Task: estimate the HSE result for Ba9Sc2Si6O24 [R-3, no. 148].
Answer: calculated band gap 6.20 eV

Q: What does r2SCAN shifted to the HSE06 gap give for Fr2RaAm2O7 [I4/mmm, no. 139]?
A: The refractive index at 589 nm (across c) is 2.24 and the refractive index at 589 nm (along c) is 2.28.

Q: What does r²SCAN give for MnPd14Al [P4/mmm, no. 123]?
A: The field gradient Vzz (Mn) is -0.25 ×10²¹ V/m², the field gradient's asymmetry (Mn) is 0.00, the quadrupole coupling size (Mn) is 2.00 MHz, the highest NQR line (Mn) is 0.601 MHz, the field gradient Vzz (Al) is -0.40 ×10²¹ V/m² and the field gradient's asymmetry (Al) is 0.00.

Q: What does r2SCAN+SOC give for Ti2CrAu [P4/mmm]?
A: The magnetic anisotropy constant is 2.00 MJ/m³ and the magnetic anisotropy energy is 0.77 meV per magnetic atom.

Task: estimate the HSE result for brownmillerite Sr2Fe2O5 [Pbcm, no. 57].
Answer: sizes of the largest moments within atomic spheres (Fe) 3.96 μB and sizes of the largest moments within atomic spheres (O) 0.12 μB
Measurements on Sr2Fe2O5 (Pnma) find an ordered moment of 4.5 μB (for Fe, 77 K).

Task: estimate the r²SCAN result for AgIrCl2F4 [C2/m].
Answer: sizes of spin moments (with spin-orbit coupling, Ag) 0.15 μB, sizes of spin moments (with spin-orbit coupling, Ir) 0.66 μB and net spin moment (with spin-orbit coupling) 1.77 μB per formula unit

Task: estimate the r2SCAN+U result for Pb2WO5 [C2/m, no. 12].
Answer: calculated band gap 3.36 eV
Experimentally, it has a band gap of 3.9 eV (powder, UV/Vis reflectance absorption edge).

Q: What does r2SCAN+U give for MnF3 [P-1, no. 2]?
A: The Curie temperature is 180 K, the mean field temperature is 263 K, the Curie Weiss temperature is 263 K, the magnon bandwidth is 68 meV, the spin wave stiffness is 70 meV Å² and the exchange stiffness is 2.2 pJ/m.
Experimentally, MnF3 (C2/c) has a Curie-Weiss temperature of 8 K (Curie-Weiss fit 90 to 290 K, magnetic susceptibility).

Q: What does r2SCAN+rVV10 with HSE06 band edges give for Al on Si's site in Li2In2SiSe6 [Cc]?
A: The zero phonon line (electron capture at charge 0) is 1.81 eV, the relaxation energy (electron capture at charge 0) is 0.76 eV, the mean phonon energy (electron capture at charge 0) is 22 meV, the lower bound on the Huang Rhys factor (electron capture at charge 0) is 34.5, the classical barrier to nonradiative capture (electron capture at charge 0) is 0.36 eV and the emission peak if radiative (electron capture at charge 0) is 1.05 eV.

Q: What does HSE give for AgHfF6 [C2/m, no. 12]?
A: The calculated least direct gap is 2.91 eV.

Q: What does r²SCAN give for CaY2F8 [Cm, no. 8]?
A: The hole mass (at 14° from c) is 3.4 m_e, the hole mass (at 14° from the normal to the bc plane) is 9.2 m_e and the hole mass (along b) is 25 m_e.

Task: estimate the r2SCAN+rVV10 result for a neutral Zn vacancy in HgZnTe2 [I-42d] (Zn-rich).
Answer: formation energy 1.95 eV

Q: What does r2SCAN+rVV10 give for GeSi4C5 [I-4]?
A: The net magnetic moment is 0.00 μB/atom.

Task: estimate the GGA-PBEsol result for Sc4La3BiO12 [P1] (remark: without LO-TO splitting).
Answer: highest zone-center phonon frequency 683 cm-1

Task: estimate the r²SCAN result for the (0001) surface of Ti3AlC2 [P63/mmc].
Answer: surface energy 2.12 J/m2

Q: What does rVV10 give for Se5S3 [P1, no. 1] (at 2 GPa)?
A: The volume is 25.3 Å³/atom.